DFT results

Task: estimate the r²SCAN result for LaCu2Al [R-3m] (remark: without LO-TO splitting).
Answer: maximum zone-center phonon frequency (no LO-TO splitting) 320 cm-1

Q: What does SevenNet-0 (machine-learned potential) give for Ba2MgO3 [Immm] (remark: without LO-TO splitting)?
A: The maximum zone-center phonon frequency (no LO-TO splitting) is 409 cm-1.

Q: What does LDA+SOC give for BaSr3O4 [Pm-3m] (remark: without LO-TO splitting)?
A: The maximum zone-center phonon frequency (no LO-TO splitting) is 302 cm-1.

Q: What does PET-OMAD-S (machine-learned potential) give for CdHgZn6Te8 [Cm] (remark: without LO-TO splitting)?
A: The maximum zone-center phonon frequency (no LO-TO splitting) is 192 cm-1.

Task: estimate the r²SCAN result for Sc6Tl2InS3 [C2/m] (remark: without LO-TO splitting).
Answer: maximum zone-center phonon frequency (no LO-TO splitting) 356 cm-1

Q: What does r2SCAN+U give for Sr2CrNbO6 [Fm-3m] (remark: has imaginary modes; without LO-TO splitting)?
A: The maximum zone-center phonon frequency (no LO-TO splitting) is 845 cm-1.

Task: estimate the GGA-PBEsol result for MgLa2SiO6 [R-3] (remark: without LO-TO splitting).
Answer: maximum zone-center phonon frequency (no LO-TO splitting) 759 cm-1

Task: estimate the r2SCAN+rVV10 result for AgInP2Se6 [P-31c] (remark: without LO-TO splitting).
Answer: maximum zone-center phonon frequency (no LO-TO splitting) 457 cm-1

Q: What does GGA-PBEsol give for Hf4ZnAlN2 [P-6m2] (remark: without LO-TO splitting)?
A: The maximum zone-center phonon frequency (no LO-TO splitting) is 551 cm-1.

Task: estimate the SCAN result for Ruddlesden-Popper Sr2TiO4 [I4/mmm] (remark: without LO-TO splitting).
Answer: maximum zone-center phonon frequency (no LO-TO splitting) 573 cm-1
When it is measured, the highest zone-centre phonon is 578 cm⁻¹ (powder, Raman).

Q: What does r²SCAN give for MgNi2Al [P4/mmm] (uniaxially strained by +1.5% along [110]) (remark: without LO-TO splitting)?
A: The maximum zone-center phonon frequency (no LO-TO splitting) is 333 cm-1.

Task: estimate the r2SCAN+rVV10 result for K4CdAs2 [R-3m] (remark: without LO-TO splitting).
Answer: maximum zone-center phonon frequency (no LO-TO splitting) 261 cm-1

Task: estimate the r2SCAN+U result for Co2(SeO3)F2 [Pnma] (remark: without LO-TO splitting).
Answer: maximum zone-center phonon frequency (no LO-TO splitting) 831 cm-1

Task: estimate the PET-OMAD-S+D3(BJ) (machine-learned potential) result for Ga2PAs [P-4m2] (lattice parameters set to In2PAs values) (remark: without LO-TO splitting).
Answer: maximum zone-center phonon frequency (no LO-TO splitting) 271 cm-1

Q: What does HSE12 give for BaAgGe3 [I4mm] (remark: without LO-TO splitting)?
A: The maximum zone-center phonon frequency (no LO-TO splitting) is 210 cm-1.

Q: What does r²SCAN give for Mn(BH4)2 [P-4n2] (remark: without LO-TO splitting)?
A: The maximum zone-center phonon frequency (no LO-TO splitting) is 2431 cm-1.

Task: estimate the PET-OMat-S (machine-learned potential) result for GaNbO4 [Pnc2] (remark: without LO-TO splitting).
Answer: maximum zone-center phonon frequency (no LO-TO splitting) 809 cm-1

Q: What does PET-MAD-S 1.6 (machine-learned potential) give for Pb5SnTe6 [C2/m] (remark: without LO-TO splitting)?
A: The maximum zone-center phonon frequency (no LO-TO splitting) is 107 cm-1.

Q: What does MACE-MPA-0 (machine-learned potential) give for TaCo3 [Pmmn] (remark: without LO-TO splitting)?
A: The maximum zone-center phonon frequency (no LO-TO splitting) is 241 cm-1.

Task: estimate the HSE result for SiO2 [Pna21] (remark: without LO-TO splitting).
Answer: maximum zone-center phonon frequency (no LO-TO splitting) 1222 cm-1
Experimentally, SiO2 (P42/mnm) has a highest zone-centre phonon of 966.2 cm⁻¹ (Raman).

Task: estimate the PET-OMat-S (machine-learned potential) result for PtNi2Cu2Al5 [P4mm] (remark: without LO-TO splitting).
Answer: maximum zone-center phonon frequency (no LO-TO splitting) 367 cm-1

Task: estimate the HSE result for Ta4Ni3 [P6/mmm] (remark: without LO-TO splitting).
Answer: maximum zone-center phonon frequency (no LO-TO splitting) 330 cm-1

Q: What does vdW-DF2 give for Rb2NaCaF6 [Fm-3m] (at 6 GPa) (remark: without LO-TO splitting)?
A: The maximum zone-center phonon frequency (no LO-TO splitting) is 483 cm-1.

Task: estimate the GGA-PBEsol result for RbHS [Cmcm] (pressure: 3 GPa, input structure: Ama2) (remark: without LO-TO splitting).
Answer: maximum zone-center phonon frequency (no LO-TO splitting) 2534 cm-1